Computed values

Task: estimate the r2SCAN+U result for NaFeMo2O8 (space group C2/c).
Answer: net moment 0.00 μB/atom

Q: What does r2SCAN give for a ScLuH2O2(100) slab (space group P-4m2, #115)?
A: The surface energy is 1.01 J/m2.

Q: What does r2SCAN+U give for BaCr2P4O14 (space group P-1, #2) (at 300 K)?
A: The frequency below which heat is carried (50%) is 80 cm-1 and the frequency below which heat is carried (90%) is 293 cm-1.

Q: What does r2SCAN give for the La-Y-Ir-Zn compound LaYIr2Zn (space group Pmmn, #59)?
A: The lattice constant a is 5.902 Å, the lattice constant b is 8.470 Å, the lattice constant c is 8.401 Å, the density is 10.72 g/cm³, the mean distance to the nearest neighbour is 2.735 Å and the shortest distance from Ir to its first shell of neighbours is 2.553 Å.

Task: estimate the HSE06 result for a SrNi2(PO4)2·2H2O(001) slab (space group C2/m, #12) (outermost layer half a plane of Ni, subsurface OH, from the bulk band edges).
Answer: surface ionization energy 7.72 eV

Q: What does r2SCAN give for niobium rhodium carbide (Nb4RhC2) (space group Cmcm, #63)?
A: The energy of formation is -0.56 eV/atom.

Task: estimate the HSE06 result for Ca3AsF3 (space group P21/m, #11) (remark: doubtful).
Answer: hole mass (harmonic mean over directions) 0.790 m_e

Task: estimate the r2SCAN result for ZnPb2SF4 (space group Pm, #6).
Answer: density 7.47 g/cm³, energy above competing phases 82 meV/atom and cohesive energy 3.78 eV/atom

Task: estimate the r2SCAN result for hafnium cobalt germanide (HfCo6Ge6) (space group P6/mmm, #191).
Answer: mean Bader charge (Hf) 1.65 e, mean Bader charge (Co) -0.18 e and mean Bader charge (Ge) -0.09 e

Q: What does r2SCAN+rVV10 give for Ba2As2Te5 (space group P21, #4)?
A: The calculated band gap is 0.43 eV.

Q: What does r2SCAN give for Pt2Si (space group I4/mmm)?
A: The density of states within about 0.2 eV of the Fermi level is 0.238 states/eV per atom, the mean Fermi velocity is 11.06 10⁵ m/s, the shear modulus (Hill average) is 70.13 GPa, the Young's modulus (Hill average) is 190.8 GPa, the elastic constant C11 is 315.4 GPa and the elastic constant C12 is 218.1 GPa.

Task: estimate the r2SCAN-L result for Ti at the Rh position (12-fold site) in Rh-Al compound Rh2Al5 (space group P63/mmc, #194) (1 in 8) (remark: doubtful: it includes the strain energy of another functional's geometry).
Answer: substitution energy 2.63 eV

Task: estimate the G0W0 with spin-orbit coupling result for bismuth oxide (Bi4O7) (space group P-1, #2).
Answer: calculated band gap 2.35 eV
Experimentally, it has a band gap of 1.89 eV (optical gap quoted from earlier work).

Task: estimate the r2SCAN+U result for strontium nickel niobium oxide (Sr2NiNbO6) (space group C2/m, #12).
Answer: log moment slope with log volume 2.13

Q: What does r2SCAN give for Eu2YTaO7 (space group Cmcm)?
A: The effective density of valence states at 300 K is 9.3e+19 per cm³, the distance to the next valence band of its spin is 0.14 eV and the distance to the valence top of the other spin is 0.90 eV.

Task: estimate the PBEsol result for In4ZnP4Se (space group R3m, #160).
Answer: hole mass (harmonic mean over directions) 0.143 m_e

Q: What does N12 give for Sb at the Fe position in rhombohedral FeBiO3 (1 in 8) (remark: doubtful: it includes the strain energy of another functional's geometry)?
A: The substitution energy is -0.30 eV.

Task: estimate the WC result for TiCr3Al2 (space group P4/mmm).
Answer: density of states within about 0.2 eV of the Fermi level 0.975 states/eV per atom, spin polarisation near the Fermi level -13.05 % and largest spin moment on one atom 2.285 μB

Task: estimate the rVV10 result for a free-standing 2D crystal of gadolinium telluride (GdTe3) (space group Cmcm, #63) (1 layer) (remark: doubtful).
Answer: cleavage energy 0.48 J/m2

Task: estimate the PET-OMat-S (machine-learned potential) result for Ti3MoCo2 (space group P-3m1).
Answer: bulk modulus 170 GPa

Q: What does strained cells' levels (r2SCAN, without spin-orbit coupling) give for Cu2AgPSe4 (space group I-42m, #121) (temperature: 600, bands: hse06, carriers: holes, doping: 19)?
A: The holes' deformation potential is 2.6 eV.

Q: What does r2SCAN give for Mg2Ag2AsO6 (space group C2/m, #12)?
A: The states at the Fermi level per eV per atom of its element (Ag 4d) is 0.47, the states at the Fermi level per eV per atom of its element (As 4s) is 0.001, the states at the Fermi level per eV per atom of its element (As 4p) is 0.005 and the states at the Fermi level per eV per atom of its element (O 2p) is 0.23.

Q: What does r2SCAN give for Y4SiS3 (space group I4/mmm, #139)?
A: The field gradient Vzz (Si) is -0.86 ×10²¹ V/m² and the field gradient's asymmetry (Si) is 0.00.

Q: What does PBEsol give for ordered CeMnSi0.75Ge0.25 (space group I4mm, #107)?
A: The energy of formation is -0.49 eV/atom.

Task: estimate the r2SCAN result for PdAuZnAl (space group F-43m).
Answer: wavelength (dip in reflectance) 530 nm and reflectance (dip in reflectance) 18 %

Q: What does sX-LDA give for an ErSF(100) slab (space group P4/nmm, #129) (3.7 Å film) (remark: not the ground state; doubtful: this k-mesh is coarse for a metal)?
A: The surface electron affinity is 3.18 eV.

Task: estimate the r2SCAN result for silver bismuth fluoride (Ag3BiF7) (space group Cm, #8) (remark: without LO-TO splitting).
Answer: top optical phonon 440 cm-1

Q: What does r2SCAN+U+rVV10 give for Cr3H9S2O15 (space group P1)?
A: The net moment is 0.00 μB/atom.

Task: estimate the revM11 result for rubidium lithium magnesium telluride (RbLiMgTe2) (space group I-4m2, #119).
Answer: calculated smallest direct gap 7.367 eV

Task: estimate the MACE-MPA-0 (machine-learned potential) result for hafnium iridium carbide (Hf2Ir6C) (space group Fm-3m, #225).
Answer: shear modulus (Hill average) 125.0 GPa, Young's modulus (Hill average) 323.9 GPa, elastic constant C11 408.5 GPa, elastic constant C12 191.9 GPa, elastic constant C44 137.5 GPa and Poisson's ratio (Hill average) 0.296

Q: What does HSE06 give for barium strontium magnesium phosphide (BaSrMgP2) (space group Cmc21, #36)?
A: The electronic permittivity is 7.03, the refractive index is 2.65, the birefringence is 0.022, the reflectance below the gap is 0.205 and the electronic polarisability is 22.5 Å³ per formula unit.

Q: What does r2SCAN+rVV10 shifted to the HSE06 gap give for C15H13Cl2N3O5 (space group Cc)?
A: The refractive index at long wavelengths is 1.74, the electronic permittivity is 3.03, the refractive index at 589 nm is 1.78, the birefringence at long wavelengths is 0.086, the birefringence at 589 nm is 0.094 and the Abbe number is 29.